First-principles data

Within PBEsol, harmonic, NaMgP (P4/nmm) (element: Na, at: M) is found to have an upper bound over lower bound of the lowest phononic bandgap from DFT-PBEsol (taken as 1 without a gap) of 1, an E$_{ZPE}$ from PBEsol phonons of 37.2 meV/atom, a PBEsol vibrational entropy S$_{vib}$ at 298 K of 89.7 J/(mol K), a PBEsol harmonic phonon heat capacity C$_V$ at 298 K of 68.4 J/(mol K), a PBEsol minimum phonon frequency at M (imaginary frequencies shown as negative) of 47 cm⁻¹ and an average Na vibrational frequency (PBEsol) of 126 cm⁻¹. AlB2-type ZrB$_2$ was studied in PET-OMAD-S (machine-learned potential), where its entropy S at T = 298.15 K equals 38.34 J/(mol K). When it is measured, the standard entropy is 35.9 J/(mol K) (298 K). wurtzite InN (1.5 GPa) was studied in PET-OMAD-S (machine-learned potential), where its entropy S at T = 298.15 K equals 46.52 J/(mol K). In the lab, InN (P63mc) at ambient pressure shows a standard entropy of 10.4 cal/(mol K) (298.15 K). Within PBEsol with the coupling to phonons, hexagonal WC is found to have a γ of 0.82 mJ/(mol K²). When WC (P-6m2) is measured, the Sommerfeld coefficient is 0.79 mJ/(mol K²). Within DFT (PBEsol), wurtzite GaN (P6$_3$mc, #186) is found to have a lowest Γ-point phonon frequency excluding acoustic modes (imaginary reported as negative) of 137.9 cm⁻¹, a coefficient of linear expansion at 300 K averaged over the three principal axes of 3.853 ppm/°C, an α$_{⊥c}$(300 K) of 3.927 ppm/°C, a c-axis coefficient of thermal expansion (CTE) at 300 K of 3.704 ppm/°C, a Grüneisen coefficient at a temperature of 300 K of 0.838 and a constant-pressure heat capacity at 300 K of 35.64 J/(mol K). As measured, GaN (P63mc) has a linear thermal expansion coefficient of 5.59 10⁻⁶/K (hexagonal), a linear thermal expansion coefficient of 5.59 10⁻⁶/K (hexagonal, in the basal plane), a linear thermal expansion coefficient of 3.17 10⁻⁶/K (along c, 300 K) and a heat capacity of 36.8 J/(mol K) (wurtzite, 300 K). CuScTi$_2$S$_6$ (R$\bar{3}$, #148) (element: Cu) was studied in PET-MAD, harmonic (on a structure that the potential relaxed and DFT didn't), where its upper-to-lower edge frequency ratio of the lowest phonon band gap (machine-learning potential, 1 if no gap) equals 1, its E$_{ZP}$ (ML potential) equals 38.5 meV/atom, its vibrational entropy at 298 K by a learned potential equals 300 J/(mol K), its harmonic heat capacity at 298 K by a learned potential equals 227 J/(mol K), its Cu phonon band center (MLIP) equals 55 cm⁻¹ and its rms displacement of Cu along one axis at 298 K from a machine-learned potential equals 0.241 Å. Cs3Li2AuI6 (Cmc21) was studied in a learned potential, harmonic, at constant volume, on a structure that the potential relaxed and DFT didn't, where its harmonic heat capacity at 298 K by a learned potential equals 289 J/(mol K). Within a learned potential, harmonic, at constant volume, on a structure that the potential relaxed and DFT didn't, KFeO$_2$ (Pna2$_1$, #33) (element: K) is found to have a harmonic heat capacity at 298 K by a learned potential of 81.6 J/(mol K). K2SnSeO6 (Fm-3m) (temperature: 300) was studied in PET-OMAD, anharmonic (SCPH), at 300 K, on a structure that the potential relaxed and DFT didn't, where its mean atomic volume at 300 K by SCPH with a machine-learned force field (MLFF) equals 12.06 Å3/atom and its vibrational entropy at 300 K from SCPH with a machine-learning potential equals 225 J/(mol K). B20 PdAl was studied in PET-OMAD-S (machine-learned potential), where its lowest Γ-point phonon frequency excluding acoustic modes (imaginary reported as negative) equals 127.0 cm⁻¹, its coefficient of linear expansion at 300 K averaged over the three principal axes equals 12.05 ppm/°C, its Grüneisen coefficient at a temperature of 300 K equals 2.049, its constant-pressure heat capacity at 300 K equals 46.62 J/(mol K) and its entropy S at T = 298.15 K equals 57.70 J/(mol K). FrAlSiO$_4$ (F$\bar{4}$3m, #216) (temperature: 300) was studied in self-consistent phonons (a learned potential corrected by r2SCAN, on DFT's structure as the potential relaxed it when warm), where its SCPH phonon free energy at 300 K using a machine-learned potential corrected to r2SCAN equals 52.0 meV/atom, its SCPH vibrational entropy S$_{vib}$ at 300 K (r2SCAN-corrected potential) equals 137.2 J/(mol K) and its dynamical stabilization temperature (SCPH, r2SCAN-corrected potential) equals 0.0 K. Within DFT (PBEsol), 4H-ZnS (P63mc) (started as P63mc) is found to have a lowest Γ-point phonon frequency excluding acoustic modes (imaginary reported as negative) of 56.82 cm⁻¹, a coefficient of linear expansion at 300 K averaged over the three principal axes of 6.468 ppm/°C, an α$_{⊥c}$(300 K) of 6.649 ppm/°C, a c-axis coefficient of thermal expansion (CTE) at 300 K of 6.106 ppm/°C, a Grüneisen coefficient at a temperature of 300 K of 0.788 and a constant-pressure heat capacity at 300 K of 45.18 J/(mol K). As measured, ZnS (hexagonal, P63mc) has a linear thermal expansion coefficient of 6.5 10⁻⁶/K (in the basal plane) and a linear thermal expansion coefficient of 4.6 10⁻⁶/K (along c). As measured, ZnS (phase not stated) has a linear thermal expansion coefficient of 6.6 10⁻⁶/K. As measured, ZnS (sphalerite, F-43m) has a heat capacity of 45.8 J/(mol K) (298 K). As measured, ZnS (zincblende, F-43m) has a Grüneisen parameter of -0.14 (low-temperature limit, from thermal expansion). Zr$_3$Nb$_2$Si$_3$C (P6$_3$/mcm, #193) was studied in a learned potential, quasi-harmonic to first order, at constant pressure, on a structure that the potential relaxed and DFT didn't, where its constant-pressure heat capacity at 300 K from a machine-learning potential equals 194.4 J/(mol K). Within PBEsol, harmonic, La$_3$LuO$_4$Br$_4$ (P4mm, #99) is found to have an upper bound over lower bound of the lowest phononic bandgap from DFT-PBEsol (taken as 1 without a gap) of 1.43, an E$_{ZPE}$ from PBEsol phonons of 38.6 meV/atom, a PBEsol vibrational entropy S$_{vib}$ at 298 K of 397 J/(mol K) and a PBEsol harmonic phonon heat capacity C$_V$ at 298 K of 268 J/(mol K). Within PBEsol, quasi-harmonic to first order, at constant pressure, with the electrons' part, if any, PrPdIn$_5$ (P4/mmm, #123) is found to have a constant-pressure heat capacity at 300 K calculated with PBEsol of 177.1 J/(mol K). Within PET-OMAD-S (machine-learned potential), BaAgSF (P4/nmm) is found to have a lowest Γ-point phonon frequency excluding acoustic modes (imaginary reported as negative) of 47.17 cm⁻¹, a coefficient of linear expansion at 300 K averaged over the three principal axes of 20.87 ppm/°C, a Grüneisen coefficient at a temperature of 300 K of 1.815, a constant-pressure heat capacity at 300 K of 98.08 J/(mol K) and an entropy S at T = 298.15 K of 153.16 J/(mol K). CaB$_2$O$_4$ (C2/c, #15) was studied in PBEsol, quasi-harmonic to first order, at constant pressure, where its constant-pressure heat capacity at 300 K calculated with PBEsol equals 107.1 J/(mol K). Measurements on CaB2O4 (Pbcn) find a heat capacity of 104.4 J/(mol K) (300 K). MgGeS$_3$ (R$\bar{3}$, #148) was studied in PET-OMAD-S (machine-learned potential), where its lowest Γ-point phonon frequency excluding acoustic modes (imaginary reported as negative) equals 102.1 cm⁻¹, its coefficient of linear expansion at 300 K averaged over the three principal axes equals 10.62 ppm/°C, its Grüneisen coefficient at a temperature of 300 K equals 1.205, its constant-pressure heat capacity at 300 K equals 113.15 J/(mol K) and its entropy S at T = 298.15 K equals 131.95 J/(mol K). Within DFT (PBEsol), TiNbC2 (P4/mmm) is found to have a lowest Γ-point phonon frequency excluding acoustic modes (imaginary reported as negative) of 264.2 cm⁻¹, a coefficient of linear expansion at 300 K averaged over the three principal axes of 5.474 ppm/°C, an α$_{⊥c}$(300 K) of 5.475 ppm/°C, a c-axis coefficient of thermal expansion (CTE) at 300 K of 5.472 ppm/°C, a Grüneisen coefficient at a temperature of 300 K of 1.715 and a constant-pressure heat capacity at 300 K of 72.24 J/(mol K). Within a learned potential, quasi-harmonic to first order, at constant pressure, on a structure that the potential relaxed and DFT didn't, La$_3$Pd$_3$Sb$_4$ (I$\bar{4}$3d, #220) is found to have a constant-pressure heat capacity at 300 K from a machine-learning potential of 249 J/(mol K). Within DFT (PBEsol), ordered Mg$_{0.5}$Zn$_{0.5}$Se (R3m, #160) is found to have a lowest Γ-point phonon frequency excluding acoustic modes (imaginary reported as negative) of 50.76 cm⁻¹, an ε$_∞$ (isotropic average) of 6.013, a coefficient of linear expansion at 300 K averaged over the three principal axes of 6.278 ppm/°C, a Grüneisen coefficient at a temperature of 300 K of 0.650, a constant-pressure heat capacity at 300 K of 46.78 J/(mol K) and an entropy S at T = 298.15 K of 69.34 J/(mol K). HgZn$_2$SSe$_2$ (I$\bar{4}$m2, #119) was studied in DFT (PBEsol), where its lowest Γ-point phonon frequency excluding acoustic modes (imaginary reported as negative) equals 29.64 cm⁻¹, its coefficient of linear expansion at 300 K averaged over the three principal axes equals 5.723 ppm/°C, its Grüneisen coefficient at a temperature of 300 K equals 0.651, its constant-pressure heat capacity at 300 K equals 141.90 J/(mol K) and its entropy S at T = 298.15 K equals 232.14 J/(mol K). Within a learned potential, harmonic, on a structure that the potential relaxed and DFT didn't, Bi$_4$Re$_2$O$_{13}$ (P$\bar{1}$, #2) is found to have an upper-to-lower edge frequency ratio of the lowest phonon band gap (machine-learning potential, 1 if no gap) of 1.11, an E$_{ZP}$ (ML potential) of 62.0 meV/atom and a vibrational entropy at 298 K by a learned potential of 517 J/(mol K). filled skutterudite BaOs$_4$As$_{12}$ was studied in a learned potential, quasi-harmonic to first order, at constant pressure, on a structure that the potential relaxed and DFT didn't, where its constant-pressure heat capacity at 300 K from a machine-learning potential equals 401 J/(mol K). HfH (P4/nmm, #129) (element: H) was studied in a learned potential, harmonic, at constant volume, on a structure that the potential relaxed and DFT didn't, where its harmonic heat capacity at 298 K by a learned potential equals 27.4 J/(mol K). PdAuAl4 (I41/amd) was studied in PBEsol, harmonic, where its upper bound over lower bound of the lowest phononic bandgap from DFT-PBEsol (taken as 1 without a gap) equals 1.28, its E$_{ZPE}$ from PBEsol phonons equals 37.9 meV/atom and its PBEsol vibrational entropy S$_{vib}$ at 298 K equals 177.0 J/(mol K). Within DFT (PBEsol), defect chalcopyrite CdGa$_2$S$_4$ is found to have a lowest Γ-point phonon frequency excluding acoustic modes (imaginary reported as negative) of 81.34 cm⁻¹, a coefficient of linear expansion at 300 K averaged over the three principal axes of 7.846 ppm/°C, a Grüneisen coefficient at a temperature of 300 K of 0.576, a constant-pressure heat capacity at 300 K of 157.85 J/(mol K) and an entropy S at T = 298.15 K of 213.43 J/(mol K). Experiment gives it a heat capacity of 162 J/(mol K) (300 K) and a standard entropy of 226.1 J/(mol K) (298 K, heat capacity integration). Ge$_2$P (F$\bar{4}$3m, #216) was studied in PBEsol, quasi-harmonic to first order, at constant pressure, with the electrons' part, if any, where its constant-pressure heat capacity at 300 K calculated with PBEsol equals 68.7 J/(mol K). YZn$_4$Al$_4$P$_8$ (P$\bar{3}$m1, #164) was studied in PBEsol, quasi-harmonic to first order, at constant pressure, with the electrons' part, if any, where its constant-pressure heat capacity at 300 K calculated with PBEsol equals 374 J/(mol K). Within PBEsol, quasi-harmonic to first order, at constant pressure, with the electrons' part, if any, Cu$_6$P$_2$S (I4/mmm, #139) is found to have a constant-pressure heat capacity at 300 K calculated with PBEsol of 219.6 J/(mol K). Within DFT (PBEsol), Rh (Fm-3m) is found to have a coefficient of linear expansion at 300 K averaged over the three principal axes of 7.700 ppm/°C, a Grüneisen coefficient at a temperature of 300 K of 2.289, a constant-pressure heat capacity at 300 K of 24.70 J/(mol K) and an entropy S at T = 298.15 K of 30.87 J/(mol K). When it is measured, the linear thermal expansion coefficient is 8.2 10⁻⁶/K (298 K, CRC Handbook value), the Grüneisen parameter is 2.3 (close-packed), the heat capacity is 25.4 J/(mol K) (283 to 373 K, mean over the range) and the standard entropy is 31.54 J/(mol K) (fcc, 298.15 K). Rh$_4$SnB$_2$ (I4/mcm, #140) (element: Sn) was studied in PET-MAD, harmonic, on a structure that the potential relaxed and DFT didn't, where its upper-to-lower edge frequency ratio of the lowest phonon band gap (machine-learning potential, 1 if no gap) equals 1.34, its E$_{ZP}$ (ML potential) equals 48.3 meV/atom, its vibrational entropy at 298 K by a learned potential equals 185.5 J/(mol K), its Sn phonon band center (MLIP) equals 170 cm⁻¹, its average spring constant of tin atoms from a machine-learned force field (MLFF) equals 237 N/m and its rms displacement of Sn along one axis at 0 K from a machine-learned potential equals 0.0328 Å.